Computed values

compound; symmetry; method; result; measured
AgYSrSe3; P2_1/m; DFT-HSE06; "computed smallest direct gap 1.76 eV; computed band gap in the presence of spin-orbit coupling 1.66 eV"; -
Cd3BeTe4; P-43m; HSEsol; "computed smallest direct gap 2.07 eV; computed band gap in the presence of spin-orbit coupling 1.77 eV; mass density 5.82 g/cm^3; signed distance to the hull of all other phases (positive above) 32 meV/atom"; -
ScFeBa2O6; Fm-3m; DFT-HSE06; computed smallest direct gap 2.20 eV; -
Y2OSe2; C2/m; DFT-HSE06; computed smallest direct gap 3.02 eV; -
AcFe2RhO6(O2); P2/m; DFT-HSE06; computed smallest direct gap 1.29 eV; -
CsCl-type SrTe; Pm-3m; DFT-HSE06; computed smallest direct gap 1.06 eV; SrTe (Fm-3m): smallest direct gap = 3.6 eV (optical spectroscopy)
Ir2TaScSb2; Pmn2_1; DFT-HSE06; "computed smallest direct gap 1.64 eV; computed band gap in the presence of spin-orbit coupling 1.11 eV; computed lowest direct bandgap including spin-orbit interaction 1.55 eV"; -
Rb2(C6HO4Cl2)2(C6H2O4Cl2)·6H2O; P-1; DFT-HSE06; "computed smallest direct gap 2.03 eV; computed band gap in the presence of spin-orbit coupling 2.03 eV"; -
Mg12C15H16Cl24; P3; DFT-HSE06; computed smallest direct gap 2.75 eV; -
RhAgGeS4; Imma; DFT-HSE06; "computed smallest direct gap 1.56 eV; computed band gap in the presence of spin-orbit coupling 1.56 eV"; -
Mn3YLiO8; Cm; r2SCAN+U; computed smallest direct gap 2.24 eV; -
CeSrLi2Cl8; P2/m; DFT-HSE06; "computed smallest direct gap 2.61 eV; computed band gap in the presence of spin-orbit coupling 2.46 eV; computed lowest direct bandgap including spin-orbit interaction 2.46 eV"; -